Within DFT (r2SCAN), rhombohedral Ca₂HgTh₃N₄ [R3̄m] is found to have a volume of 19.3 Å³/atom.
Within r2SCAN+rVV10, Ba2NiRhF [R3m] is found to have a volume of 25.3 Å³/atom.
Within DFT (r2SCAN), PbFCl-type LaSF is found to have a volume of 19.1 Å³/atom. Experiment gives it a volume of 18.96 Å³/atom (diffraction).
orthorhombic Ni₂Au₇Ga₃ [Pmmm] was studied in DFT (r2SCAN), where its volume equals 15.8 Å³/atom.
NiAs-type ZrTe [P6₃/mmc] was studied in vdW-DF-cx, where its volume equals 23.9 Å³/atom. In the lab, it shows a volume of 22.49 Å³/atom (diffraction).
monoclinic LiTeF₅ [C2] was studied in DFT (LDA), where its volume equals 13.3 Å³/atom.
Within RPBE, cubic AlP (-1% uniaxial deformation along [111]) is found to have a volume of 20.9 Å³/atom.
Within DFT (r2SCAN), rhombohedral Ce₂Ir₅B₂ [R3̄m] is found to have a volume of 15.2 Å³/atom. As measured, it has a volume of 15.16 Å³/atom (diffraction).
Within r2SCAN+rVV10, cubic In₂TiCl₆ [Fm3̄m] is found to have a volume of 25.2 Å³/atom.
Ni3Si3Se2S [Pmn21] was studied in DFT-PBE, where its volume equals 15.6 Å³/atom.
B1 BaTe was studied in DFT (r2SCAN), where its volume equals 44.2 Å³/atom. When it is measured, the volume is 42.62 Å³/atom (diffraction).
Ba [Im-3m] was studied in DFT (LDA), where its volume equals 53.8 Å³/atom. Measurements on it find a volume of 62.50 Å³/atom (5 K, diffraction).
Within r2SCAN+rVV10, tetragonal NaAg₂PS₄ [I4̄2m] is found to have a volume of 20.8 Å³/atom.
Within r2SCAN+rVV10, LiAl(OH)4 [P21] is found to have a volume of 6.9 Å³/atom.
Within r2SCAN+rVV10, orthorhombic Cu₃BrCl₂ [Imm2] is found to have a volume of 19.9 Å³/atom.
Within r2SCAN+rVV10, tetragonal CaCuN [P4₂/mmc] is found to have a volume of 15.0 Å³/atom.
Within DFT-PBE, rock-salt KBr [Fm3̄m] (1.5 GPa) is found to have a volume of 34.4 Å³/atom. Measurements on KBr (Fm-3m) at ambient pressure find a volume of 35.94 Å³/atom (diffraction).
orthorhombic WSnS₄ [Imma] was studied in DFT (r2SCAN), where its volume equals 22.9 Å³/atom.
rhombohedral In₂NbVO₆ [R3̄] was studied in PET-OMat-S (machine-learned potential) (remark: doubtful: it relaxed to a cell whose proportions differ from the given one's by over 8%), where its volume equals 12.9 Å³/atom.
BaHgGe2Se6 [P1] was studied in r2SCAN+rVV10, where its volume equals 27.6 Å³/atom.
CsCl-type RhY was studied in DFT-PBEsol, where its volume equals 19.3 Å³/atom. In experiments on it, the volume is 19.77 Å³/atom (diffraction).
Within DFT (r2SCAN), rhombohedral Eu₃(BO₃)₂ [R3̄m] is found to have a volume of 13.7 Å³/atom. When Eu3(BO3)2 (R-3c) is measured, the volume is 13.54 Å³/atom (diffraction).
TiP-type ZrAs (16 GPa) was studied in PET-OMat-S (machine-learned potential), where its volume equals 18.5 Å³/atom. When ZrAs (P63/mmc) at ambient pressure is measured, the volume is 20.16 Å³/atom (diffraction).
Within r2SCAN+rVV10, CoRe2O8 [C2/m] is found to have a volume of 14.2 Å³/atom.
Within DFT (r2SCAN), rhombohedral Ni₇Cu₂Be₃Si₂ [R3̄m] is found to have a volume of 10.0 Å³/atom.
orthorhombic MnNp₂O₆ [Immm] was studied in r2SCAN+U, where its volume equals 12.3 Å³/atom.
Within DFT (r2SCAN), Ni3H4 [Pm-3m] is found to have a volume of 6.4 Å³/atom.
orthorhombic FeCoP [Pnma] was studied in DFT-PBE, where its volume equals 10.9 Å³/atom.
Within vdW-DF-C09, tetragonal RhO₂ [P4₂/mnm] is found to have a volume of 10.4 Å³/atom.
Within r2SCAN+rVV10, tetragonal Rb₂K₂I [P4/nmm] is found to have a volume of 68.1 Å³/atom.
cubic Ru₂CuSb [Fm3̄m] was studied in r2SCAN+rVV10, where its volume equals 14.3 Å³/atom.
Within DFT (r2SCAN), CuFe2O4 [R3m] is found to have a volume of 10.4 Å³/atom.